| Compound | Space group | Case | Theory | Remark | Result | expt. |
|---|---|---|---|---|---|---|
| beta-gallium oxide | C2/m | N_{O}, Wyckoff position 4i (0.5, 0, 0.76) | r2SCAN with HSE06 band edges | - | donor level (0/+) above E_v 1.38 eV; donor level (0/+) below E_c 2.80 eV; acceptor level (-/0) above E_v 3.02 eV; acceptor level (-/0) below E_c 1.16 eV | Ga2O3 (β, C2/m): defect level above the valence band 0.165 eV (film, for N, acceptor) |
| CsCl-type lead selenide(211) | - | outermost layer PbSe, subsurface PbSe | r2SCAN+rVV10 | - | mean in-plane tensile surface stress 0.0 N/m | - |
| ZnP | Pbca | - | DFT (r2SCAN) | without LO-TO splitting | top zone-centre optical mode 463 cm^-1 | - |
| delafossite copper gallium oxide | R-3m | - | phonons at Γ and the response to a field (r2SCAN+rVV10) | - | static dielectric constant used in AMSET 9.7; effective phonon energy for polar optical scattering 73 meV | - |
| Cu3ReBr2F6 | C2/m | - | hybrid DFT (HSE06) | - | calculated VBM–CBM gap 0.2 eV | - |
| EuCu2Sn2 | C2/m | - | DFT (r2SCAN) | - | elastic stiffness constant C11 118 GPa; elastic stiffness constant C12 33.2 GPa; elastic stiffness constant C13 48.3 GPa; elastic stiffness constant C22 123 GPa; elastic stiffness constant C23 54.2 GPa; elastic stiffness constant C33 117 GPa | - |
| AgCd2GaTe4(001) | I-42m | outermost layer a half layer of Cd, subsurface 2 Te | r2SCAN+rVV10 | - | mean in-plane tensile surface stress 0.3 N/m | - |
| Pnnm Pd2B(101) on I41/amd TiO2(101) | - | - | r2SCAN+rVV10 with HSE06 band edges | this method failed a lab check: a barrier's change between two metals on one substrate | n-type Schottky barrier height 0.20 eV; p-type Schottky barrier height 3.39 eV | - |
| NiAs-type TiAs | P63/mmc | at 6 GPa | DFT (r2SCAN) | - | ab-plane electron-phonon resistivity at 300 K 43.73 μΩ-cm; ρ_ph(300 K) along c 20.19 μΩ-cm; λ 0.330; 300 K electron mean free path 4.274 nm | - |
| NbFe6Ge6 | P6/mmm | - | DFT (r2SCAN) | - | magnetization M 0.0 μB/atom | - |
| NaSrHfSbO6 | F-43m | - | DFT (r2SCAN) | - | first-neighbor distance r(Sb–O) 1.96 Å; first-neighbor distance r(Hf–O) 2.05 Å; first-neighbor distance r(Na–O) 2.84 Å; first-neighbor distance r(Sr–O) 2.84 Å | - |
| In2Al2N3As | Cm | - | PET-MAD-S 1.6 (machine-learned potential) | - | atomic volume 16 Å^3/atom | - |
| tetragonal rutile tin dioxide | - | N_{O}-Ta_{Sn} | hybrid DFT (HSE06) | - | magnetic moment (q = +1) 1 μ_B; magnetic moment (q = 0) 0 μ_B | - |
| WCrSi2 | P4mm | - | DFT (r2SCAN) | - | ε_2^inter(0.5 eV) 56; ε_2^inter(0.75 eV) 33; ε_2^inter(1 eV) 29; ε_2^inter(1.25 eV) 31; ε_2^inter(1.5 eV) 27; ε_2^inter(2 eV) 27 | - |
| AgZn | Cm | - | DFT (r2SCAN) | - | bare intraband plasma frequency ħω_p 7.74 eV; unscreened plasma energy (minimum over polarisation directions) 6.93 eV; plasmonic FOM (−Re ε/Im ε) at 633 nm 1.1; total solar absorptance of an opaque surface 21 %; luminous transmittance T_lum for a 10 nm thin film 25 %; hyperbolic bandwidth 0.00 eV | - |
| Fm-3m MgO(100) on I-43d Bi4Ge3O12(110) | - | - | r2SCAN+rVV10 with HSE06 band edges | - | hole barrier from MgO into Bi4Ge3O12 -0.23 eV | - |
| Sr2CuWO6 | I4/m | - | hybrid DFT (HSE06) | - | magnetization M 0.1 μB/atom | - |
| Cd4HgS4Te(010) | Cm | thickness t = 8.4 Å | HISS | doubtful: it includes the strain energy of another functional's geometry | surface energy 0.3 J/m^2 | - |
| ScZr2In | I4/mmm | - | DFT (r2SCAN) | - | D(E_F) 0.74 per eV per atom | - |
| GdGa2 | P6/mmm | uniaxial [1-100] strain of +2% | DFT (r2SCAN) | - | atomic volume 22 Å^3/atom | unstrained GdGa2 (P6/mmm): volume 21.30 Å³/atom (diffraction) |
| BiNbO4 | Cc | - | r2SCANh | - | high-frequency dielectric constant ε_∞ 5.36; lowest zone-center optical phonon frequency 44 cm^-1; highest zone-centre vibrational frequency including the LO shift 956 cm^-1 | - |
| Ho3Al5O12 garnet | - | - | DFT (r2SCAN) | - | Fröhlich polaron constant α of conduction electrons 2.91; electron polaron binding energy E_p 224 meV; electron polaron effective mass 1.9 m0; α_h 4.17; hole polaron binding energy 326 meV; polaron-renormalised hole mass 6.7 m0 | - |
| TiCoRuZn | P4mm | - | DFT (r2SCAN) | - | colour parameter L* 78; CIELAB a* 1; CIELAB b* (+ yellow, − blue) -3; CIELAB chroma C* 3 | - |
| CaFe2O4-type BaHo2O4 | - | - | DFT (r2SCAN) | - | 1D u_rms(Ba) at 298 K 0.078 Å; 1D u_rms(Ho) at 298 K 0.064 Å; 1D u_rms(O) at 298 K 0.080 Å | - |